- ThGa₂ [P6/mmm]: r2SCAN meta-GGA room-temperature resistivity 21.5 μΩ cm
- AlB2-type titanium diboride: r2SCAN meta-GGA room-temperature resistivity 6.9 μΩ cm; vs expt.: resistivity = 6.6 μΩ cm (single crystal, 298 K)
- β-LiAl [Fd-3m], +2% biaxial strain in the (001) plane, other dimensions held: GGA-PBEsol room-temperature resistivity 34.4 μΩ cm; vs expt.: unstrained LiAl (NaTl type, Fd-3m): resistivity = 10 μΩ cm (approximate value)
- YNiCu₄ [P6̄m2]: GGA-PBEsol room-temperature resistivity 12.4 μΩ cm
- rutile-type ruthenium dioxide, +1% uniaxial strain along [110]: GGA-PBEsol room-temperature resistivity 44.4 μΩ cm; vs expt.: unstrained RuO2 (P42/mnm): resistivity = 35.2 μΩ cm (295 K)
- Mg₂Rh₄TlSn [P4/mmm]: r2SCAN meta-GGA room-temperature resistivity 4.5 μΩ cm
- Nb4Al2CN [P-3m1]: GGA-PBEsol (remark: doubtful) room-temperature resistivity 30.2 μΩ cm
- Pt [Fm-3m]: GGA-PBEsol room-temperature resistivity 8.3 μΩ cm; vs expt.: resistivity = 10.5 μΩ cm (bulk)
- TiV₄B₄P₃ [P6̄m2]: r2SCAN meta-GGA room-temperature resistivity 21.6 μΩ cm
- Re₃Ni [P6₃/mmc]: GGA-PBEsol room-temperature resistivity 8.9 μΩ cm
- hcp Zn [P63/mmc], +1.5% biaxial strain in the (11-20) plane: GGA-PBEsol room-temperature resistivity 7.6 μΩ cm; vs expt.: unstrained Zn (hexagonal, P63/mmc): resistivity = 5.92 μΩ cm (298 K)
- TaWN [P3m1]: GGA-PBEsol room-temperature resistivity 35.4 μΩ cm
- ZrCu₂P₂ [P3̄m1]: r2SCAN meta-GGA room-temperature resistivity 22.8 μΩ cm
- HfRuPdSi₂ [I4̄m2]: GGA-PBEsol room-temperature resistivity 22.1 μΩ cm
- IrCu₂ [I4/mmm]: GGA-PBEsol room-temperature resistivity 10.7 μΩ cm
- NiSi2 [Fm-3m]: r2SCAN meta-GGA room-temperature resistivity 11.6 μΩ cm; vs expt.: resistivity = 50 μΩ cm (approximate)